- Ca2AcPaSe6 (calcium actinium protactinium selenide) (R3, No. 146): r2SCAN+rVV10 cell volume per atom 31 A^3/atom
- Mn3TiS6 (manganese titanium sulfide) (R3, No. 146): DFT (r2SCAN) cell volume per atom 18 A^3/atom
- Sr2ScRuO6 (Fm-3m): MACE-MPA-0 (machine-learned potential) (remark: not the ground state) cell volume per atom 13 A^3/atom
- Cd1 Na1 S3 Sb1 (C2/c, No. 15): DFT (r2SCAN) cell volume per atom 24 A^3/atom
- intermetallic Ti3Co7 (C2/m, No. 12), under 10 GPa pressure: DFT (r2SCAN) cell volume per atom 11 A^3/atom
- Ge1 Rh2 Si1 Sr2 (P4mm, No. 99): DFT (LDA) (remark: doubtful: it relaxed to a cell whose proportions differ from the given one's by over 8%) cell volume per atom 22 A^3/atom
- Y3Sc3C2 (C2): HSEsol cell volume per atom 22 A^3/atom
- AuBiO2 (gold bismuth oxide) (C2/m, No. 12): DFT (r2SCAN) cell volume per atom 18 A^3/atom
- CsLi3Ta4Se12 (cesium lithium tantalum selenide) (Im-3, No. 204): DFT (r2SCAN) cell volume per atom 23 A^3/atom
- CoGeS (P21): DFT (r2SCAN) cell volume per atom 14 A^3/atom
- Mo3 S6 Se2 W1 (Imm2, No. 44), under 0.5 GPa pressure: r2SCAN+D3(BJ) cell volume per atom 18 A^3/atom
- Sc2In2C (scandium indium carbide) (R-3m, No. 166): PET-OMAD-S (machine-learned potential) cell volume per atom 20 A^3/atom
- intermetallic MgRh2In (Fm-3m, No. 225): PBEsol+D3(BJ)-ATM cell volume per atom 15 A^3/atom
- AgHgCl (silver mercury chloride) (Pmn2_1, No. 31): r2SCAN+rVV10 cell volume per atom 23 A^3/atom
- O2 Se1 Y2 (P6_3/mmc, No. 194): DFT (r2SCAN) cell volume per atom 17 A^3/atom
- LiMg2RuH7 (lithium magnesium ruthenium hydride) (P6_3/mmc, No. 194): DFT (r2SCAN) cell volume per atom 9 A^3/atom [experiment: volume = 9.28 Å³/atom (diffraction)]
- intermetallic HfTa2Al2 (P4/mbm, No. 127): DFT (r2SCAN) cell volume per atom 18 A^3/atom
- As1 Co3 O8 (R-3m, No. 166), under 5 GPa pressure: DFT-PBEsol cell volume per atom 10 A^3/atom
- SrLaN4 (P4/mmm): DFT (r2SCAN) cell volume per atom 15 A^3/atom
- TiPd2NiGe2 (P-4m2): DFT (r2SCAN) cell volume per atom 15 A^3/atom
- Zn3CuS4 (P-43m), +2% uniaxial strain along [111]: DFT (r2SCAN) cell volume per atom 19 A^3/atom
- C5 Si2 Ti1 V2 (P3m1, No. 156), +1% biaxial strain parallel to (0001): PET-MAD-S 1.6 (machine-learned potential) cell volume per atom 11 A^3/atom
- As1 Cs1 Mg4 P2 (P4/mmm, No. 123): DFT (r2SCAN) cell volume per atom 26 A^3/atom
- NpAu2Si2 (neptunium gold silicide) (I4/mmm, No. 139): DFT (r2SCAN) cell volume per atom 19 A^3/atom [experiment: volume = 18.44 Å³/atom (diffraction)]
- C2 P1 Ti3 (P6_3/mmc, No. 194): DFT (r2SCAN) cell volume per atom 12 A^3/atom
- ordered Mg2.5Zn0.5Ag2 (P4/mmm, No. 123): PET-OMat-S (machine-learned potential) cell volume per atom 18 A^3/atom
- fluorite-type PtAl2 (Fm-3m): EAM (force field) cell volume per atom 17 A^3/atom [experiment: volume = 17.20 Å³/atom (diffraction)]
- C2H7CuNO6P2 (P2_1/c, No. 14): r2SCAN+rVV10 cell volume per atom 9 A^3/atom [experiment: volume = 9.50 Å³/atom (diffraction)]
- Sc2As (scandium arsenide) (P4/nmm, No. 129): DFT (r2SCAN) cell volume per atom 20 A^3/atom
- C19H15N3 (P-1, No. 2): r2SCAN+rVV10 cell volume per atom 9 A^3/atom
- BaPdZnSi (barium palladium zinc silicide) (R3m, No. 160): PET-OMAD-S (machine-learned potential) cell volume per atom 23 A^3/atom
- β-Cu5O2(SeO3)2Cl2: DFT (r2SCAN) cell volume per atom 14 A^3/atom [experiment: volume = 14.04 Å³/atom (diffraction)]